Computed values

HSE06 + SOC run on β-Li2TiO3 (space group C2/c), p-type carriers finished: (PF/τ)_max (300 K) = 22 ×10¹⁰ W/(m K² s), (PF/τ)_max (600 K) = 47 ×10¹⁰ W/(m K² s), (PF/τ)_max (900 K) = 59 ×10¹⁰ W/(m K² s)
HSE12s run on HfNi2B2 (space group Fmmm) finished: DOS near EF (about ±0.4 eV) = 0.358 states/eV per atom
r2SCAN+U run on NaBiMnF6 (space group P-31c) finished: electric field gradient Vzz at F = 6.67 ×10²¹ V/m², asymmetry parameter of the electric field gradient at F = 0.47
r2SCAN meta-GGA run on FeAs2 (space group Pnnm) finished: electric field gradient Vzz at Fe = 10.2 ×10²¹ V/m², asymmetry parameter of the electric field gradient at Fe = 0.86, electric field gradient Vzz at As = -18.9 ×10²¹ V/m², asymmetry parameter of the electric field gradient at As = 0.53, As quadrupolar coupling magnitude = 142 MHz, highest-frequency As NQR line = 74.4 MHz; vs experimental value: NQR frequency = 71.05 MHz (for As, for ⁷⁵As, at room temperature, by spin-echo nuclear quadrupole resonance, on a coarse powder)
r2SCAN meta-GGA run on Ca3Zn2Ga3 (space group Cmcm) (remark: metallic, and in good metals electrons carry most of the heat) finished: B/G = 1.56, speed of sound (longitudinal) = 4.66 km s⁻¹, shear-wave speed cs = 2.74 km s⁻¹, average sound velocity = 3.04 km s⁻¹, Debye temperature θD = 323 K, κ_min = 0.72 W/m-K
r2SCAN meta-GGA run on W2Co5Ir (space group Amm2) finished: modulus of elasticity in shear = 139 GPa, tensile modulus = 352 GPa, Poisson ratio = 0.27, calculated density = 14.7 g/cm³, B = 254 GPa, universal anisotropy index A^U = 0.17
r2SCAN meta-GGA run on Bi4MgO9 (space group P2/c) finished: computed lowest direct bandgap = 1.78 eV, computed SOC-corrected band gap = 1.59 eV
r2SCAN meta-GGA run on HfMoN2 (space group Pnma) finished: density of states at the Fermi level with spin-orbit coupling = 0.26 per eV per atom
vdW-DF-cx run on hcp Sc (space group P6_3/mmc) finished: bulk elastic modulus = 57 GPa; vs experimental value: bulk modulus = 56.6 GPa (hexagonal)
r2SCAN+SOC run on Cd3S2Te (space group Imm2), (100) surface, 8.5 Å film finished: surface electron affinity = 3.96 eV
r2SCAN+U run on Sr2MnPtO6 (space group I4/m) finished: m(Mn) = 2.87 μB, m(Pt) = 0.11 μB
r2SCAN+rVV10 with HSE06 band edges run on zinc oxide (11-20) (P6_3mc) on a zinc sulfide (110) (F-43m) substrate, coincidence cell 2 finished: barrier height for holes going from the film to the substrate = -0.885 eV, barrier height for electrons going from the substrate to the film = -1.77 eV; vs experimental value: the interface of ZnS with ZnO: valence band offset = 1.7 eV (ZnS's edge is the higher, film, 298 K, UPS), conduction band offset = 2.15 eV (ZnS's edge is the higher, film, 298 K, derived from measured valence offset and band gaps, UPS plus band gaps)
N12 run on TiPdAl (space group P6_3/mmc), Ti_{Pd}^0, 36-atom supercell finished: DOS near EF (about ±0.4 eV) = 0.741 states/eV per atom
r2SCAN + SOC run on CoIr (space group P-6m2) finished: magnetocrystalline anisotropy constant = 27.3 MJ/m³, E_MAE = 4.4 meV per magnetic atom, magnetocrystalline anisotropy field μ₀H_A = 60 T, hardness parameter κ = 5.11, theoretical (BH)_max = 261 kJ/m³, spin magnetization = 1.15 T
DD-r2SCANH run on AgGaS2 (space group P3m1) finished: computed bandgap = 1.93 eV; vs experimental value: AgGaS2 (I-42d): band gap = 2.75 eV (298 K)
GGA-PBEsol run on layered hexagonal MgMoN2, +3% (0001) biaxial strain, out-of-plane dimension fixed finished: elastic strain energy = 36.22 meV per atom, mean in-plane stress (negative in compression) = 19.16 GPa
HSE06 hybrid DFT run on (110)-oriented ScRh4 surface (space group I4/m), 4.3 Å slab (remark: doubtful) finished: work function φ = 4.23 eV
r2SCAN+rVV10 run on P42/mnm MnO2(101) on R-3 NiTiO3(0001) finished: ideal work of separation = 1.00 J m-2, minimum distance across the interface d_min = 1.86 Å, interface dipole Δ = 1.00 eV
r2SCAN + SOC run on wurtz-stannite Li2CdSiS4, p-type carriers finished: (PF/τ)_max (300 K) = 10 ×10¹⁰ W/(m K² s), (PF/τ)_max (600 K) = 17 ×10¹⁰ W/(m K² s), (PF/τ)_max (900 K) = 21 ×10¹⁰ W/(m K² s)
GGA-PBEsol run on MgZn6S6Se (space group R3m), -1% biaxial strain in the (0001) plane finished: volume = 19.9 Å^3/atom
r2SCAN+rVV10 run on Pbca ZnAs(010) on Pa-3 SrN2O6(110) finished: ideal work of separation = 0.43 J m-2, minimum distance across the interface d_min = 2.16 Å, interface dipole Δ = 0.45 eV
r2SCAN meta-GGA run on YMg3Pd4 (space group P4/mmm) finished: modulus of elasticity in shear = 34.2 GPa, tensile modulus = 92.0 GPa, Poisson ratio = 0.35, calculated density = 7.05 g/cm³, B = 99.0 GPa, universal anisotropy index A^U = 1.3
r2SCAN+rVV10 run on glassy Si–Y–Al–O–N (29.6 at.% Si, 5.1 at.% Y, 1.8 at.% Al, 51.4 at.% O and 12.1 at.% N) (remark: a learned potential made the glass) finished: average Born effective charge of Al = 2.63 e, average Born effective charge of N = -2.14 e, average Born effective charge of O = -1.80 e, average Born effective charge of Si = 3.23 e, average Born effective charge of Y = 3.51 e
r2SCAN meta-GGA run on Sr2Au2Zn (space group Immm) finished: bulk resistivity times mean free path along the axis where the product is largest = 25.4 ×10⁻¹⁶ Ω m²